Simulation summary

Within DFT (r2SCAN), Al-Y-Ni metallic glass (6.4 at.% Y and 5.6 at.% Ni, balance Al) (remark: a learned potential made the glass) is found to have a ρ of 3.16 g/cm^3.

Within optB86b-vdW, Rb<sub>2</sub>Pt<sub>2</sub>Ge (R-3m) is found to have an interlayer sliding barrier of 0.09 meV Å⁻² and a sliding energy barrier (higher value if there are two interlayer gaps) of 0.09 meV Å⁻².

Within DFT (r2SCAN), BaAu(SeO3)2 (C2/c) is found to have a convex hull distance ΔE<sub>hull</sub> of 94 meV atom⁻¹, a cohesive energy (E<sub>coh</sub>) of 4.00 eV atom⁻¹, a mass density of 5.47 g/cm^3 and a formation energy per atom including spin-orbit coupling of -1.241 eV atom⁻¹.

Experiment gives FeTe (P63/mmc) a volume of 17.67 Å³/atom (diffraction). Within DFT (r2SCAN), FeTe (Fm-3m) (remark: not the ground state) is found to have a volume per atom of 22 Å³ per atom.